Simulation summary

Task: estimate the PBEsol result for cubic boron monoarsenide (-1.2% biaxial strain in the (111) plane).
Answer: harmonic average of the effective mass of holes over crystal directions 0.232 m_e, E_strained − E_unstrained 5.094 meV/atom and average in-plane normal stress (+ tensile, − compressive) -4.721 GPa

Q: What does r2SCAN give for YNiAl (P-62m)?
A: The volume is 18.1 Å3/atom.

Q: What does PBEsol give for ordered AlP0.5Sb0.5 (P3m1, No. 156)?
A: The min. optical phonon freq. at Γ (imag. as negative) is 62.57 cm⁻¹ and the κ_L perpendicular to c at room temperature is 29.35 W m-1 K-1.

Q: What does PBEsol give for antifluorite disodium telluride (at 6 GPa)?
A: The incompressibility is 44 GPa.

Q: What does r2SCAN give for beta-bismuth(III) fluoride?
A: The enthalpy of formation is -2.61 eV per atom.
In experiments on it, the formation enthalpy is -899.6 kJ/mol (solution calorimetry).

Q: What does r2SCAN give for cubic Laves phase lanthanum dialuminide?
A: The magnetization M is 0.00 Bohr magnetons per atom.

Q: What does r2SCAN give for the Ac3Cu2Ge4(001) surface (C2/m, No. 12)?
A: The work function Φ is 3.61 eV.

Q: What does r2SCAN+rVV10 give for Na3MgP (P4/nmm)?
A: The computed bandgap energy is 0.00 eV.

Task: estimate the r2SCAN result for SrHgCdF6 (P3m1, No. 156).
Answer: density ρ 6.57 g/cm^3, energy above the lowest-energy combination of other phases 12 meV/atom and cohesive energy 3.73 eV per atom

Task: estimate the VASP (PBEsol with hybrid band edges) result for SnSe, doped with 10^19.3 cm⁻³ Na, grown at 570 °C with anion share 1 (remark: in holes, at the solubility limit).
Answer: log10 of the doping limit per cubic centimeter 20.21

Task: estimate the r2SCAN result for CoNiTe2 (P-3m1) (at 20 GPa).
Answer: min. optical phonon freq. at Γ (imag. as negative) 135.5 cm⁻¹

Task: estimate the r2SCAN result for Mg2ZrS4 (Cmmm) (gap: own, wavelength: 589, thickness: 500).
Answer: computed Kane energy at the minimum direct band gap 1.53 eV

Task: estimate the LDA result for wurtzite BP (P63mc).
Answer: volume 11.3 Å3/atom
In experiments on BP (F-43m), the volume is 11.68 Å³/atom (diffraction).

Q: What does r2SCANh give for β-dimagnesium silicide?
A: The enthalpy of formation is -0.21 eV per atom.
Experimentally, Mg2Si (Fm-3m) has a formation enthalpy of -67 kJ/mol.

Task: estimate the PET-OMat-S (machine-learned potential) result for marcasite-type iron diselenide (+1% uniaxial strain along [001]).
Answer: volume 16.7 Å3/atom
When unstrained FeSe2 (Pnnm) is measured, the volume is 16.61 Å³/atom (diffraction).

Q: What does HSE06 give for Pd5Br2Cl8 (C2/m)?
A: The computed bandgap energy is 2.00 eV.

Task: estimate the LDA result for ordered Cd0.5Zn0.5Se (R3m, No. 160).
Answer: volume 24.3 Å3/atom

Task: estimate the r2SCAN result for La2Os3Al (R-3m, No. 166).
Answer: volume 19.4 Å3/atom

Q: What does PBEsol give for BaPt3Al2 (P6/mmm)?
A: The ρ(300 K) is 15.6 μΩ cm.

Q: What does HSE06 give for Mg2CoH5 (I4mm)?
A: The computed bandgap energy is 1.03 eV.
In experiments on Mg2CoH5 (P4/nmm), the band gap is 2.0 eV (empty Mg p-states to valence band edge, X-ray absorption and emission).

Task: estimate the r2SCAN result for LaAgO2 (P3m1).
Answer: enthalpy of formation -2.24 eV per atom

Q: What does DD-r2SCANH with spin-orbit coupling give for Sr3O(O2)2 (I4/mmm, No. 139)?
A: The excess of the smallest direct bandgap over the fundamental bandgap at the DD-r2SCANH level is 0.00 eV.

Task: estimate the r2SCAN+U result for CoSiF8 (P-43m, No. 215).
Answer: density ρ 2.49 g/cm^3 and energy above the lowest-energy combination of other phases 40 meV/atom

Task: estimate the PBEsol result for hexagonal tungsten silicide.
Answer: volume 13.3 Å3/atom
As measured, WSi2 (I4/mmm) has a volume of 13.48 Å³/atom (diffraction).